{"compound": "Cu4LaZn", "space_group": "F-43m, #216", "method": "r2SCAN", "La 5d electron count per atom (filled states)": 3.0, "mean energy of the filled lanthanum 5d states measured from the Fermi level [eV]": -2.86, "La 4f electron count per atom (filled states)": 0.2, "mean energy of the filled lanthanum 4f states measured from the Fermi level [eV]": -2.02, "Cu 3d electron count per atom (filled states)": 9.7, "mean energy of the filled copper 3d states measured from the Fermi level [eV]": -3.14}
{"compound": "Hf2N4NiY", "space_group": "Cmcm, #63", "method": "r2SCAN", "modulus of the Ni atomic spin moment with SO coupling [Bohr magnetons]": 0.67}
{"compound": "1L-WSe2/Pd(110) interface", "method": "r2SCAN+rVV10", "unrelaxed work of adhesion [J m⁻²]": 1.40, "height of the monolayer above the substrate surface [Å]": 2.30, "work function Φ of the contact [eV]": 4.77}
{"compound": "FeO24P6Ti3", "space_group": "R3, #146", "method": "r2SCAN+U", "formation energy relative to the convex hull [meV per atom]": 90, "calculated density [g/cc]": 2.77}
{"compound": "Ca2Al(SO4)2ClF2·4H2O", "space_group": "I4/m", "method": "r2SCAN", "static dielectric constant": 7}
{"compound": "barium tungstate", "space_group": "Cmcm, #63", "system": "mobile holes (h⁺)", "method": "r2SCAN+SOC", "maximum S²σ/τ at room temperature [×10¹⁰ W/(m K² s)]": 27, "maximum S²σ/τ at 600 K [×10¹⁰ W/(m K² s)]": 43, "maximum S²σ/τ at 900 K [×10¹⁰ W/(m K² s)]": 49}
{"compound": "Nd2MnN2", "space_group": "I4/mmm", "method": "SCAN", "formation energy [eV atom⁻¹]": -1.3}
{"compound": "CuMg2AlSe4", "space_group": "I-42m", "system": "Se vacancy", "method": "r2SCAN with HSE06 band edges", "no. of unpaired electrons for defect charge +2": 0.00, "no. of unpaired electrons for defect charge 0": 0.00, "no. of unpaired electrons for defect charge -1": 1}
{"compound": "Co4Pd3Ir", "space_group": "Immm", "method": "MACE-MPA-0 (machine-learned potential)", "remark": "without LO-TO splitting", "highest phonon wavenumber at q = 0 (without LO–TO splitting) [cm^-1]": 209}
{"compound": "MgO12V5", "space_group": "P1, #1", "method": "r2SCAN+U", "C11 [GPa]": 245, "C12 [GPa]": 82.5, "C13 [GPa]": 83.9, "C22 [GPa]": 251, "C23 [GPa]": 79.4, "C33 [GPa]": 177}
{"compound": "Ca2CoGe4Ru3", "space_group": "P-4m2, #115", "method": "r2SCAN", "volume dependence of the magnetic moment, ∂ln m/∂ln V": 9.41, "bulk modulus B [GPa]": 107}
{"compound": "Co3InSc4", "space_group": "P4/mmm, #123", "method": "r2SCAN+SOC", "spin magnetization μ₀M [T]": 0.12}
{"compound": "Al2O5V", "space_group": "Cmcm, #63", "method": "r2SCAN+U", "specific heat c_v at 298 K [kJ/(kg K)]": 0.729}
{"compound": "AuGaS2", "space_group": "Cc, #9", "method": "r2SCAN", "formation energy [eV atom⁻¹]": -0.5}
{"compound": "Bi2Pt3Te2", "space_group": "C2/m, #12", "method": "r2SCAN", "DOS at E_F with SOC [per eV per atom]": 0.54}
{"compound": "chalcopyrite CuGaSe2", "space_group": "I-42d", "method": "r2SCAN", "remark": "without LO-TO splitting", "highest phonon wavenumber at q = 0 (without LO–TO splitting) [cm^-1]": 245, "observed": "highest zone-centre phonon 257 cm⁻¹ (polarised infrared reflectivity)"}
{"compound": "AuCeO", "space_group": "P4/nmm, #129", "method": "r2SCAN", "computed bandgap energy [eV]": 0.0}
{"compound": "ScZn5Zr4", "space_group": "P4/mmm, #123", "method": "r2SCAN", "C11 [GPa]": 141, "C12 [GPa]": 88.6, "C13 [GPa]": 91.2, "C33 [GPa]": 139, "C44 [GPa]": 75.3, "C66 [GPa]": 74.2}
{"compound": "beta-PbO", "space_group": "Pbcm", "system": "O vacancy", "method": "HSE06", "remark": "further charges may be stable", "charge-state transition level (+2/0) referenced to the VBM [eV]": 2.00, "charge-state transition level (+2/0) under the CBM [eV]": 0.96}
{"compound": "AgSe3Ta", "space_group": "Cmcm, #63", "method": "r2SCAN", "formation energy [eV atom⁻¹]": -0.6}
{"compound": "BrClN", "space_group": "P-1, #2", "system": "+0.8% biaxial strain in the (100) plane", "method": "HSE06+D3", "computed bandgap energy [eV]": 3.2}
{"compound": "CaYB3O7", "space_group": "Cmm2", "method": "r2SCAN", "computed minimum direct band gap [eV]": 6.12}
{"compound": "ordered CaZnSi0.5Ge0.5", "space_group": "P-6m2, #187", "method": "HSE12+SOC", "remark": "without LO-TO splitting", "highest phonon wavenumber at q = 0 (without LO–TO splitting) [cm^-1]": 313}
{"compound": "CoO6SnW", "space_group": "P-31c, #163", "method": "r2SCAN+U+rVV10", "volume per atom [Å³/atom]": 11}
{"compound": "BGaO5Si", "space_group": "P-1, #2", "method": "r2SCAN", "volume per atom [Å³/atom]": 12}
{"compound": "C15H11FN2O3S", "space_group": "P-1, #2", "method": "r2SCAN+rVV10", "volume per atom [Å³/atom]": 10}
{"compound": "AlMgRhTi", "space_group": "F-43m, #216", "method": "HSE06+SOC", "intrinsic electrical conductivity divided by the relaxation time at 600 K [×10¹⁸ per Ω m s]": 0.00060, "intrinsic electrical conductivity divided by the relaxation time at 900 K [×10¹⁸ per Ω m s]": 0.039}
{"compound": "Cl8Hg2MnNa", "space_group": "P-1, #2", "method": "r2SCAN+U+rVV10", "formation energy [eV atom⁻¹]": -1.1}
{"compound": "Cl2NbS4Tl5", "space_group": "Amm2, #38", "method": "r2SCAN+rVV10 shifted to the HSE06 gap", "n(0)": 2.46, "electronic dielectric constant": 6.08, "real refractive index (589 nm)": 2.69, "birefringence Δn at long wavelengths": 0.139, "Δn(589 nm)": 0.204, "photon energy at which the direct absorption coefficient reaches 1 μm⁻¹ [eV]": 2.64}
{"compound": "AsTaTe", "space_group": "Immm, #71", "method": "PBEsol", "density of states within about 0.2 eV of the Fermi energy [states/eV per atom]": 0.517}
{"compound": "Ga8Sr3", "space_group": "Immm, #71", "method": "r2SCAN", "volume per atom [Å³/atom]": 23}
{"compound": "NiPd4", "space_group": "I4/mmm, #139", "method": "r2SCAN", "volume-specific absorption cross-section σ_abs/V of a small sphere in H₂O (400–700 nm) [μm²/μm³]": 16, "volume-specific absorption cross-section σ_abs/V of a small sphere in H₂O (700–1350 nm) [μm²/μm³]": 3.0}